According to r2SCAN shifted to the HSE06 gap, KNaTiO3 [#15] has a photon energy at which the direct absorption coefficient reaches 1 μm⁻¹ of 5.46 eV, a calculated energy difference ΔE (absorption onset minus band gap) of 0.03 eV, a photon energy at which the direct absorption coefficient reaches 10 μm⁻¹ of 5.63 eV, an α at 589 nm (direct transitions only) of 0.00 per μm and a maximum theoretical PV efficiency for a 0.5-micrometer-thick absorber (direct absorption only) of 0.0 %.
At the r2SCAN+SOC level, Ag3PTe4 [#31] (remark: The undoped crystal's own electrons and holes change the coefficient by 10 μV/K or more up to 10¹⁸ per cm³ at 300 K, up to 10¹⁹ at 600 K and up to 10²⁰ at 900 K, and the second set's often at heavier doping and lower temperature too. Those values hang on the gap, and on giving electrons and holes the same relaxation time. r2SCAN usually makes a gap too narrow. HSE06 gives these bands a gap of 0.52 eV) shows an a-axis electrical conductivity per relaxation time σ/τ of the undoped material at 900 K of 3.8 ×10¹⁸ per Ω m s, an intrinsic electrical conductivity in the b direction divided by the relaxation time at 600 K of 0.48 ×10¹⁸ per Ω m s and an intrinsic electrical conductivity in the b direction divided by the relaxation time at 900 K of 1.4 ×10¹⁸ per Ω m s.
According to r2SCAN+rVV10, Ca2InBi6 [#12] has a DOS at the Fermi level of 0.43 per eV per atom.
According to r2SCAN+U and HSE06, Co3FeSe4 [Cm] has a k²_max (thickness-shear mode) of 3.7 %, a largest effective transverse piezoelectric coefficient of a clamped film of 0.23 C/m² and a (e31,f²/ε)_max of 0.66 GPa.
At the MS0 level, BGa3Al3Sb7 [#160] shows a calculated band gap Eg of 0.00 eV.
At the r2SCAN+U level, Fe(PO4)F [C2/c] (at 600 K) shows a lattice thermal conductivity κL of an individual 100 nm crystallite along the a axis of 2.4 W/(m K), a b-axis κph within one 100 nm crystallite of 1.1 W/(m K) and a grain-interior phonon thermal conductivity parallel to c at 100 nm grain size of 2.2 W/(m K).
At the r2SCAN level, LaSc7 [#225] (remark: metallic, and in good metals electrons carry most of the heat) shows a ratio of bulk modulus to shear modulus of 1.76, a longitudinal sound velocity of 4.82 km s⁻¹, a transverse acoustic velocity of 2.74 km s⁻¹, an average elastic wave velocity vm of 3.05 km s⁻¹, a Debye characteristic temperature of 305 K and a minimum phonon thermal conductivity of 0.65 W/(m K).
According to MACE-MPA-0 (machine-learned potential), CsSrP [#129] has a bulk modulus of 21 GPa.
According to r2SCAN+U, Ag2CuMnO4 [#10] has an average spin moment ms per Cu site including the moments it induces of 1 μ_B and an average spin moment ms per Mn site including the moments it induces of 3 μ_B.
According to r2SCAN, CaMnIrP2 [I-4m2] has an average spin moment ms per Mn site including the moments it induces of 3.48 μ_B.
At the RPA, on RPBE's structures level, the (110) surface of ThAg2Cd [Fm-3m] shows a RPA adsorption energy of CO of -1.31 eV.
At the HSE06 level, Li2TlReBr8 [#2] shows a calculated band gap Eg of 0.61 eV.
According to a hybrid's calculation of manganese's light (HSE06 ΔSCF on r2SCAN+U's structure, scaled to measurement), ZnSO4 [F-43m] has an Eem(Mn²⁺) of 2.58 eV.
According to r2SCAN, a random alloy of Ga0.25In0.75TaO4 [#13] has an E_mix of 10.4 meV/atom, an alloy interaction parameter of 0.332 eV per shared site, a crystal density of 8.23 g/cm³ and an excess volume over the linear Vegard interpolation between end members of 0.1 %.
According to r2SCAN, Ca2AgSn2 [#127] has a mean Bader atomic volume of calcium of 15.7 Å³, a mean Bader atomic volume of silver of 30.2 Å³ and a mean Bader atomic volume of tin of 37.3 Å³.
At the r2SCAN level, LuBi2O4Cl [#123] shows an ε_inf of 5.10, an ionic contribution to the dielectric constant of 18.1, a refractive index (RI) of 2.26, a n_max − n_min of 0.129, a reflectance R (hν < Eg) of 0.149 and an electronic polarizability of 18.1 Å³ per formula unit.
At the r2SCAN level, HfV2C2 [#71] shows a lowest optical phonon frequency at Γ (imaginary shown as negative) of 158.9 1/cm.
According to r2SCAN, CuAl5S8 [F-43m] has a NN Cu–S separation of 2.27 angstrom and a NN Al–S separation of 2.30 angstrom.
At the r2SCAN level, Li3Y2AcS6 [#12] shows a convex hull distance ΔE_hull of 53 meV/atom, a cohesion energy of 4.94 eV atom⁻¹, a crystal density of 3.85 g/cm³ and a ΔEf with SOC of -2.083 eV atom⁻¹.
At the LDA level, Na2GaBO4 [#82] shows a mh* (harmonic average over directions) of 2.809 m₀.
At the r2SCAN level, Ba2CaRuO6 [Fm-3m] shows a d ln M/d ln V of 0.06 and a bulk modulus (K) of 122 GPa.
At the r2SCAN level, NiCr5S8 [#10] (remark: metallic, and in good metals electrons carry most of the heat) shows a ratio of bulk modulus to shear modulus of 1.60, a longitudinal sound velocity of 6.07 km s⁻¹, a transverse acoustic velocity of 3.54 km s⁻¹, an average elastic wave velocity vm of 3.93 km s⁻¹, a Debye characteristic temperature of 458 K and a minimum phonon thermal conductivity of 1.1 W/(m K).
At the PET-OMAD-S (machine-learned potential) level, Zn-site Mg (Mg_{Zn}) (site 1 of 5) in HgZn5S4Se2 [#1] (1 in 10) shows a substitution energy of -1.12 eV.
According to r2SCAN+U, AcNiOsO6 [#149] has a convex hull distance ΔE_hull of 24 meV/atom, a crystal density of 7.67 g/cm³ and a ΔEf with SOC of -1.950 eV atom⁻¹.